Mn2O3 (Cc)
functional: r2SCAN+U+rVV10
theoretical density: 5.11 g cm⁻³
energy relative to the most stable decomposition products: 47 meV atom⁻¹
measured: Mn2O3 (bixbyite, Tl2O3 type, Ia-3): density 5.032 g/cm³ (298 K, X-ray density)

ScB$_2$C$_2$ (P4/mbm)
functional: DFT (LDA)
K$_0$: 206 GPa

matlockite-type BaIF (P4/nmm)
functional: rev-vdW-DF2
theoretical density: 5.50 g cm⁻³
measured: BaIF (P4/nmm): density 5.45 g/cm³ (Eu-doped)

AlB2-type NbB2 (P6/mmm), -1% uniaxial strain along [11-20]
functional: PET-MAD-S 1.6 (machine-learned potential)
minimum optical phonon frequency ω$_{min}$ at the Γ point (imaginary modes negative): 403.0 cm-1

F₆InSc (Imma, orthorhombic)
functional: DFT-HSE06
calculated smallest valence-to-conduction band separation at the same k-point: 8.08 eV

zinc-blende GaN
functional: HSE06@PBE
calculated energy band gap: 3.03 eV
measured: band gap 3.23 eV (β, 300 K, direct)

SnGe (R$\bar{3}$m), -1.5% biaxial strain in the (11-20) plane
functional: DFT-r2SCAN
density of states within about 0.2 eV of the Fermi energy: 0.134 states/eV per atom
strain energy: 4.574 meV atom⁻¹
mean in-plane stress σ$_∥$ (positive = tensile): -1.569 GPa

CaTaO$_2$N (Pna2$_1$)
functional: DFT-HSE06
calculated energy band gap: 2.64 eV
measured: CaTaO2N (alloy, Pnma): band gap 2.6 eV

CsInF3 (Fm-3m)
functional: r2SCAN+rVV10
theoretical density: 5.01 g cm⁻³
cohesive energy: 3.98 eV atom⁻¹

K2Pd3Se4 (Fddd)
functional: DFT-r2SCAN
theoretical density: 5.09 g cm⁻³
energy relative to the most stable decomposition products: -46 meV atom⁻¹
cohesive energy: 3.49 eV atom⁻¹

In$_3$Al$_3$P$_2$Sb$_4$ (P3m1)
functional: PET-OMat-S (machine-learned potential)
elastic modulus C$_{44}$: 22.42 GPa
Poisson's ratio (Voigt–Reuss–Hill average): 0.278
H$_V$ (empirical estimate): 3.713 GPa

SrAl$_6$HfO$_{12}$ (C2), -0.75% biaxial strain in the (001) plane
functional: HSE06@PBE
calculated lowest direct bandgap: 5.284 eV